- Ni7SbAs2 (I4/mmm): DFT-r2SCAN absorptive part of the interband relative permittivity at 3 eV 9.2, absorptive part of the interband relative permittivity at 5 eV 7.0
- Sr3SnTe4 (01-18) surface (R-3m): DFT-r2SCAN γ_surf 0.28 J m⁻²
- ScRh2CoB (P4/mmm), Ni substituting for Rh, 1 in 12: DFT-PBEsol energy of substitution 0.40 eV
- ordered WSSe0.5Te0.5 (P3m1), I_{Te} (site 2 of 2), 1/6 substitution: DFT-r2SCAN (remark: doubtful) net magnetic moment of the simulation cell (spin only) 0.001 Bohr magnetons, maximum site-projected spin moment 0.000 Bohr magnetons
- MnRh6Ga (P4/mmm): DFT-r2SCAN Drude plasma frequency 3.83 eV, Fermi-surface rms average of vF 3.27 ×10⁵ m/s, interconnect figure of merit ρλ 12.3 ×10⁻¹⁶ Ω m², minimum plasma energy ħω_p 3.70 eV, largest principal value of ωp 3.90 eV, product of resistivity and electron mean free path along the most favourable axis 12.0 ×10⁻¹⁶ Ω m²
- La3FeAg (C2/m): DFT-r2SCAN ΔEf -0.02 eV/atom
- Mg2(BO3)F (Pnma), electron carriers: r2SCAN + SOC Seebeck coefficient S at T = 600 K and doping concentration 1e+18 cm⁻³ -488 μV K⁻¹, Seebeck coefficient S at T = 600 K and doping concentration 1e+19 cm⁻³ -293 μV K⁻¹, Seebeck coefficient S at T = 600 K and doping concentration 1e+20 cm⁻³ -120 μV K⁻¹
- trirutile Cr2WO6: r2SCAN+U antiferromagnetic ordering temperature 46 K, mean-field estimate of the ordering temperature 65 K, Curie-Weiss temperature θCW -27 K, magnon band width 17 meV, spin-wave velocity along the fastest direction 4.0 km s⁻¹, minimum spin-wave velocity 2.7 km s⁻¹; vs experimental value: Néel temperature 44.9 K (from the specific heat, on a polycrystal), Curie-Weiss temperature -196 K